Calculated properties

## GaZn2Y3 [P4/mmm]
DFT-r2SCAN results
frequency of the lowest Γ-point optical mode (negative values denote imaginary frequencies): 82.56 cm-1

## SrAuSn [C2/m]
DFT-r2SCAN results
ε1 at 633 nm: 4.9
absorptive part ε2 of the complex permittivity for 633 nm light: 19

## PdRhMo2 [P4/mmm]
DFT-r2SCAN results
wavelength at the reflectance minimum: 400 nm
reflectivity at the dip: 63 %

## SnZrO4 [Cmmm], temperature: 300
DFT-r2SCAN results
c-axis lattice thermal conductivity at room temperature from the Boltzmann transport equation with r2SCAN: 39.65 W/m·K

## BaNiSn [P21/c]
DFT-r2SCAN results
calculated E_gap with SO coupling: 0.00 eV

## ScCu3Se3 [R-3]
DFT-r2SCAN results
shear modulus G: 33 GPa
tensile modulus: 86 GPa

## PbCa3H2 [Cmcm]
DFT-r2SCAN results
a: 8.896 angstrom
cell parameter along the b axis: 11.43 angstrom
c-axis lattice parameter: 5.271 angstrom
ρ: 4.083 g cm⁻³
average distance from each atom to its closest neighbor: 2.423 angstrom
shortest interatomic distance d_min: 2.238 angstrom
measured: a = 8.937, b = 11.47, c = 5.255 Å (296 K, diffraction, on the paper's own axes)

## ordered SnAs0.5P0.5 [R3m]
r2SCAN+rVV10 results
hole eff. mass (ab plane): 2.4 m_0
hole effective mass along [001]: 0.17 m_0

## MgPt2In4 [R-3m]
DFT-r2SCAN results
ρλ along the worst axis: 25.2 ×10⁻¹⁶ Ω m²

## Ba2Ag3In5 [Ibam]
DFT-r2SCAN results
plasma energy: 3.55 eV
√⟨v_F²⟩: 5.14 ×10⁵ m/s
ρλ: 21.6 ×10⁻¹⁶ Ω m²
lowest free-carrier plasma energy: 3.02 eV
plasma frequency along the direction where it is highest: 3.94 eV
resistivity–mean free path product along the best axis: 17.3 ×10⁻¹⁶ Ω m²

## BiAgCa [P63/mmc], hole-type charge carriers
r2SCAN + SOC results
remark: The undoped crystal's own electrons and holes change the coefficient by 10 μV/K or more up to 10²⁰ per cm³ at 300 K, up to 10²⁰ at 600 K and up to 10²⁰ at 900 K, and the second set's often at heavier doping and lower temperature too. Those values, of which some even have their sign reversed, hang on the overlap, and on giving electrons and holes the same relaxation time. r2SCAN can close a real gap. HSE06 gives these bands no gap
(PF/τ)_max (300 K): 1.1 ×10¹⁰ W/(m K² s)
(PF/τ)_max (600 K): 4.1 ×10¹⁰ W/(m K² s)
(PF/τ)_max (900 K): 8.6 ×10¹⁰ W/(m K² s)

## aluminum phosphate (AlPO4) [I-4]
DFT-r2SCAN results
highest polar longitudinal optical phonon frequency: 1240 cm-1

## F-43m ScPtSb(110) on I4/mmm Sr2ZnN2(001)
r2SCAN+rVV10 results
interface separation energy: 1.09 J/m^2
shortest nearest-neighbor distance across the interface: 2.07 angstrom
potential step due to the interface dipole: 2.63 eV

## CuRuSr2N [P4/mmm]
DFT-r2SCAN results
mean atomic volume: 21.7 Å3/atom

## ordered Hf0.5Ti0.5Sb0.5P0.5 [P63mc]
DFT-r2SCAN results
Im ε_inter at ħω = 0.5 eV: 57
Im ε_inter at ħω = 0.75 eV: 42
Im ε_inter at ħω = 1 eV: 35
Im ε_inter at ħω = 1.25 eV: 26
Im ε_inter at ħω = 1.5 eV: 19
Im ε_inter at ħω = 2 eV: 17

## V2Fe3Al3 [Immm]
DFT-r2SCAN results
largest on-site spin moment (sphere-integrated): 2.15 μB